DFT results

| formula | space group | system | method | remark | result | experiment |
|---|---|---|---|---|---|---|
| PdAuTeO₆ | C2/c, no. 15 | - | HSE06 | - | sizes of the largest moments within atomic spheres (Au) 0.50 μB | - |
| FeTi₂O₂(PO₄)₂ | P2₁/c, no. 14 | for T = 300 K | r2SCAN+U | - | frequency below which heat is carried in 100 nm grains (50%) 83 cm-1; frequency below which heat is carried in 100 nm grains (90%) 337 cm-1 | - |
| MgGa9Al2 | P4/mmm | - | r2SCAN | - | resistivity times mean free path along worst axis 8.21 ×10⁻¹⁶ Ω m² | - |
| Ba₂Ge | Pnma, no. 62 | missing germanium atom, in the growth limit that most favours this defect | r2SCAN with HSE06 band edges | further charges may be stable | formation energy with Fermi level in mid gap 0.11 eV | - |
| Na₃Ce₂PrS₆ | C2/m, no. 12 | - | HSE06 | 4f levels left out | calculated band gap 2.84 eV | - |
| CaPd₂Sb | R3̄m, no. 166 | - | PET-OMAD-S (machine-learned potential) | - | bulk modulus 58 GPa | - |
| La2W2O9 | P-1 | Cd substituting for La (site 2 of 2), 1 in 4 | WC | - | net spin moment of the cell 1 μB; largest spin moment on one atom 0.449 μB | - |
| YbPt2Si2 | I4/mmm | Yb migration by the vacancy mechanism, path: the easiest | r2SCAN on a learned potential's paths | - | migration barrier 3.17 eV | - |
| FeNi₂ | I4₁/amd, no. 141 | - | r2SCAN | - | plasma frequency 6.07 eV; rms Fermi velocity 3.85 ×10⁵ m/s; resistivity times mean free path 9.76 ×10⁻¹⁶ Ω m²; lowest plasma frequency 6.07 eV; highest plasma frequency 6.09 eV; resistivity times mean free path along best axis 9.34 ×10⁻¹⁶ Ω m² | - |
| CrSbSe4 | C2/m | at 300 K | r2SCAN+rVV10 | - | median free path (heat carriers) 74 nm; median speed (heat carriers) 2.4 km/s; median lifetime (heat carriers) 28 ps | - |
| Ba₆SrZr(BO₃)₆ | R3̄, no. 148 | missing strontium atom | r2SCAN with HSE06 band edges | further charges may be stable | transition level above valence band (-1/-2) 1.76 eV; transition level below conduction band (-1/-2) 4.11 eV | - |
| Ba4Ga4SnSe12 | P-421c | - | PBE+D3 | - | volume 28.6 Å³/atom | volume = 28.69 Å³/atom (153 K, diffraction) |